DFT results

[DFT-r2SCAN] rhombohedral Cu5Zn4Al in R-3m: D_calc = 8.04 g/cm³, energy relative to the most stable decomposition products = 17 meV per atom, cohesive energy Ec = 3.04 eV atom⁻¹, N(EF) = 0.22 per eV per atom
[DFT-r2SCAN] orthorhombic ZnBeSe2 in Pmn2_1: 11 component of the elastic stiffness tensor in Voigt notation = 128 GPa, 12 component of the elastic stiffness tensor in Voigt notation = 27.1 GPa, 13 component of the elastic stiffness tensor in Voigt notation = 51.5 GPa, 22 component of the elastic stiffness tensor in Voigt notation = 140 GPa, 23 component of the elastic stiffness tensor in Voigt notation = 54.7 GPa, 33 component of the elastic stiffness tensor in Voigt notation = 109 GPa
[DFT-r2SCAN] monoclinic BaMg2Al2N4 in Cm: effective hole mass along a direction tilted 11° from the c axis = 1.2 m_0, hole eff. mass (11° from bc-plane normal) = 1.5 m_0, hole mass along the b-axis = 2.1 m_0
[DFT-HSE06] cubic Cs2PdH6 in Fm-3m: calculated bandgap energy = 4.4 eV
[DFT (LDA)] trigonal SnPbSi in P3m1: c33 = 98.90 GPa, c44 = 25.18 GPa, Hill-averaged Poisson ratio = 0.264, polycrystalline longitudinal sound velocity = 3.634 km/s, S-wave velocity of the polycrystalline material = 2.058 km/s, ΘD (elastic) = 221.0 K
[DFT-r2SCAN] monoclinic Ta4Rh3Au5 in Cm: E_f = -0.2 eV atom⁻¹
[DFT-r2SCAN] hexagonal Ti5InGa3 in P6_3/mcm: average volume per atom = 17 Å³/atom
[DFT-PBEsol] Li2AlGaSe2Te2 in P1: E_f = -0.7 eV atom⁻¹
[DFT-r2SCAN] cubic ScSeCl in F-43m: E_f = -1.8 eV atom⁻¹
[r2SCAN with HSE06 band edges] B2AsP in P-4m2, P on B's site: unpaired electron count at charge +2 = 0.00, unpaired electron count at charge +1 = 1, unpaired electron count at charge 0 = 0.00
[r2SCAN+rVV10] Na5AsS4Cl2 in Amm2: electron density-of-states effective mass = 1.8 m_0, conduction-band effective DOS at 300 K = 6.2e+19 cm^-3, energy difference between the first and second conduction bands = 2.00 eV, hole effective mass mp* = 1.9 m_0, hole density-of-states effective mass = 2.7 m_0, effective density of states at the valence band edge at 300 K = 1.1e+20 cm^-3
[r2SCAN+rVV10 with HSE06 band edges] film of osmium diantimonide (110) [Pnnm] on zirconium trisulfide (001) [P2_1/m]: valence band offset of OsSb2 with respect to ZrS3 = 0.857 eV, conduction band offset of OsSb2 with respect to ZrS3 = -0.224 eV
[RPBE] orthorhombic MgCr2O4 (magnesium chromite) in Cmcm: bulk modulus B0 = 167 GPa [experiment: bulk modulus = 185.4 GPa (with its pressure derivative fixed at 4, by x-ray diffraction under pressure)]
[DFT-r2SCAN] tetragonal Zn4GaAl4 in I4/mmm: bulk modulus B0 = 85 GPa
[DFT-r2SCAN] tetragonal PdAu2Bi in P4/mmm: C_abs/V of a small sphere in water (400–700 nm) = 14 μm²/μm³, C_abs/V of a small sphere in water (700–1350 nm) = 4.3 μm²/μm³
[DFT-r2SCAN] orthorhombic Gd3Co2Ge3 in Cmcm: Fermi-level DOS projected onto Gd 5d orbitals (per eV per Gd atom) = 0.29, Fermi-level DOS projected onto Gd 4f orbitals (per eV per Gd atom) = 0.022, Fermi-level DOS projected onto Co 3d orbitals (per eV per Co atom) = 0.46, Fermi-level DOS projected onto Ge 4s orbitals (per eV per Ge atom) = 0.011, Fermi-level DOS projected onto Ge 4p orbitals (per eV per Ge atom) = 0.18
[DFT-r2SCAN] orthorhombic Sc2ZrPt in Cmcm: average QTAIM charge of Sc = 1.33 e, average QTAIM charge of Zr = 0.02 e, average QTAIM charge of Pt = -2.69 e
[PET-OMat-S (machine-learned potential)] trigonal Mg4CdZnO6 in P-3m1, uniaxial strain ∥ [0001]: -1.6%: average volume per atom = 10 Å³/atom
[r2SCAN+rVV10] monoclinic Rb2AgHg2Cl8 in C2/m: root-mean-square displacement of Rb along one axis at 0 K = 0.056 Å, root-mean-square displacement of Ag along one axis at 0 K = 0.046 Å, root-mean-square displacement of Hg along one axis at 0 K = 0.048 Å, root-mean-square displacement of Cl along one axis at 0 K = 0.067 Å
[r2SCAN + SOC] SrZnCl4 in I41/a, holes: thermopower at 900 K for a doping level of 1e+18 cm⁻³ = 816 μV K⁻¹, thermopower at 900 K for a doping level of 1e+19 cm⁻³ = 618 μV K⁻¹, thermopower at 900 K for a doping level of 1e+20 cm⁻³ = 419 μV K⁻¹, thermopower at 900 K for a doping level of 1e+21 cm⁻³ = 222 μV K⁻¹
[r2SCAN+rVV10] orthorhombic K2TcOCl5 in Pnma: calculated smallest direct band-gap energy Eg,dir = 0.87 eV
[DFT-r2SCAN] cubic Hf2FeAl3 in P4_332: E_f = -0.5 eV atom⁻¹
[r2SCAN + SOC] orthorhombic Cd2OS in Cmc2_1, electrons as charge carriers (remark: The undoped crystal's own electrons and holes change the coefficient by 10 μV/K or more up to 10¹⁸ per cm³ at 600 K and up to 10¹⁹ at 900 K, and the second set's often at heavier doping and lower temperature too. Those values hang on the gap, and on giving electrons and holes the same relaxation time. r2SCAN usually makes a gap too narrow. HSE06 gives these bands a gap of 1.06 eV): thermopower at 300 K for a doping level of 1e+18 cm⁻³ = -229 μV K⁻¹, thermopower at 300 K for a doping level of 1e+19 cm⁻³ = -81 μV K⁻¹, thermopower at 300 K for a doping level of 1e+20 cm⁻³ = -24 μV K⁻¹
[r2SCAN and r2SCAN+rVV10] hexagonal W3MoS8 in P-6m2 (remark: signs depend on the cell's orientation): r22^el = -0.11 pm/V